{"formula": "VPtAl", "sg": "F-43m", "xc": "GGA-PBEsol", "V/N [Å³/atom]": 16.5}
{"formula": "delafossite LaCuO2", "sg": "R-3m", "xc": "r²SCAN", "V/N [Å³/atom]": 18.1, "experiment": "volume 18.10 Å³/atom (diffraction)"}